Simulation summary

Compound, Space group, Case, Functional, Result, experiment
Na2ZnGe2Se6, I4/mcm, -, LAK, theoretical minimum direct energy gap 2.14 eV, -
monolayer MoxW1−xSe2 (x = 0.5) stacked on monolayer WTeS, -, -, HSE06 with r2SCAN's spin-orbit shift, theoretical energy gap of the bottom layer 1.649 eV; theoretical energy gap of the top layer 1.759 eV, -
Cu2GaSeS2, "Cc, no. 9", -, HSE06, theoretical electronic band gap 0.00 eV, -
NbMoN2, "P-6m2, no. 187", "point defect V_N^0, 36-atom cell, μi = μi(pure element)", PET-OMat-S (machine-learned potential), defect formation energy 1.79 eV, -
Mg6ZnVO8, "P4/mmm, no. 123", -, r2SCAN+U, magnetic moment 0.00 μ_B/atom, -
CoPdSe4, P2/m, -, r2SCAN+rVV10, C44 42.0 GPa; C55 14.4 GPa; C66 27.1 GPa; C15 3.7 GPa; C25 -3.5 GPa; C35 24.0 GPa, -
Ca2CuZnO4, "P4/mmm, no. 123", -, SevenNet-l3i5 (machine-learned potential), volume per atom 15.2 Å3/atom, -
Ba2EuNbO6, "C2/c, no. 15", -, r2SCAN and HSE06, static dielectric constant κ 42.9, Ba2EuNbO6 (I4/m): static permittivity = 40 (Hakki-Coleman resonator)